Computed values

- alpha-PbO2-type MnF₂(1 1 1) surface: r2SCAN+U surface energy 0.59 J/m2
- cubic NbCr₄Al (F4̄3m, #216): r2SCAN interband ε2 (0.5 eV) 23, interband ε2 (0.75 eV) 56, interband ε2 (1 eV) 49, interband ε2 (1.25 eV) 57, interband ε2 (1.5 eV) 63, interband ε2 (2 eV) 33
- La2Pd3Ge3 (Pmmn): r2SCAN states at the Fermi level per eV per atom of its element (La 5d) 0.65, states at the Fermi level per eV per atom of its element (La 4f) 0.086, states at the Fermi level per eV per atom of its element (Pd 4d) 0.32, states at the Fermi level per eV per atom of its element (Ge 4s) 0.036, states at the Fermi level per eV per atom of its element (Ge 4p) 0.49
- monoclinic WGeAs (C2/m, #12): r2SCAN plasma frequency 1.45 eV, rms Fermi velocity 3.45 ×10⁵ m/s, resistivity times mean free path 89.1 ×10⁻¹⁶ Ω m², lowest plasma frequency 1.11 eV, highest plasma frequency 1.75 eV, resistivity times mean free path along best axis 64.9 ×10⁻¹⁶ Ω m²
- HgSiSe (P3m1), at 1 GPa: PBEsol change in volume -2.096 %
- InAlAs (In content 6.25%)/In₀.₅Ga₀.₅As₀.₆₂₅P₀.₃₇₅ heterostructure on a (001) In₀.₀₆₂₅Al₀.₉₃₇₅As substrate: HSE06 with spin–orbit coupling electron barrier from the first layer into the second -0.377 eV, hole barrier from the first layer into the second -0.427 eV, theoretical first layer's gap 1.973 eV, theoretical second layer's gap 1.169 eV
- YCuMgTe3 (P21/m): HSE06 with spin–orbit coupling undoped conductivity over relaxation time (best conducting, 600 K) 0.0015 ×10¹⁸ per Ω m s, undoped conductivity over relaxation time (best conducting, 900 K) 0.047 ×10¹⁸ per Ω m s, undoped conductivity over relaxation time (second, 600 K) 0.00075 ×10¹⁸ per Ω m s, undoped conductivity over relaxation time (second, 900 K) 0.022 ×10¹⁸ per Ω m s, undoped conductivity over relaxation time (third, 600 K) 0.00020 ×10¹⁸ per Ω m s, undoped conductivity over relaxation time (third, 900 K) 0.0058 ×10¹⁸ per Ω m s
- trigonal YAgSe₂ (P3m1, #156): r2SCAN static dielectric constant 14.0
- monoclinic FeCoPd₂Mn₂Ni₂ (P2/m, #10): r2SCAN (remark: doubtful: it includes the strain energy of another functional's geometry) energy of mixing from CoPdMnNi and FePdMnNi in the R-3m structure -33.37 meV/atom
- CaAl12Si4O27 (P-3), electrons: r2SCAN with spin–orbit coupling Seebeck coefficient at 900 K (doping 1e+18 per cm³) -530 μV/K, Seebeck coefficient at 900 K (doping 1e+19 per cm³) -333 μV/K, Seebeck coefficient at 900 K (doping 1e+20 per cm³) -150 μV/K, Seebeck coefficient at 900 K (doping 1e+21 per cm³) -29 μV/K
- orthorhombic Cu₂GeSeTe₂ (Cmc2₁, #36): PBEsol elastic Debye temperature 222.6 K
- tetragonal CsBrF (I4/mmm, #139): r2SCAN+rVV10 and r2SCAN electron Frohlich coupling 6.84, mean longitudinal polar phonon 28 meV
- HfCo3B2 (P6/mmm): r2SCAN volume 10.0 Å³/atom [experimental value: volume = 10.27 Å³/atom (diffraction)]
- Ti₂Ga/CdTe(001): r2SCAN interface energy 0.40 J/m²
- 4H-NbSe2 (P-6m2): r2SCAN+rVV10 states at the Fermi level 0.34 per eV per atom
- tetragonal CaMo₂O₄ (I4₁/amd, #141): r2SCAN largest spin moment on one atom 1.676 μB
- cubic Fe₂AlGe (Pm3̄m, #221): r2SCAN field gradient Vzz (Fe) -1.52 ×10²¹ V/m², field gradient's asymmetry (Fe) 0.01
- Sr3CoRuO6 (C2/c): r2SCAN+U energy above hull 0.0 meV/atom, density 5.78 g/cm³
- C12H11ClN4O (P-1): r2SCAN with spin–orbit coupling valence spin splitting 0.00 meV, valence spin splitting coefficient α 0.00 eV Å, conduction spin splitting 0.00 meV, conduction spin splitting coefficient α 0.00 eV Å
- monoclinic C₁₄H₁₂B₂F₈N₂O₂ (P2₁/c, #14): r2SCAN+rVV10 theoretical least direct gap 2.26 eV
- tetragonal Ga₅AlSn (P4/mmm, #123): r2SCAN interband ε2 (3 eV) 7.7, interband ε2 (5 eV) 2.0
- orthorhombic Mg₂Y₂Cu(0 1 0) surface (Ibam, #72), 13.5 Å film: HSE06 (remark: doubtful: it includes the strain energy of another functional's geometry) surface energy 1.04 J/m2
- rhombohedral SrCuAu₄Al₂ (R3̄m, #166): r2SCAN states at the Fermi level 0.34 per eV per atom
- TiSi2-type TiGe₂, -1% biaxial strain in the (100) plane: PET-OMat-S (machine-learned potential) volume 16.0 Å³/atom [experimental value: unstrained TiGe2 (Fddd): volume = 15.97 Å³/atom (diffraction)]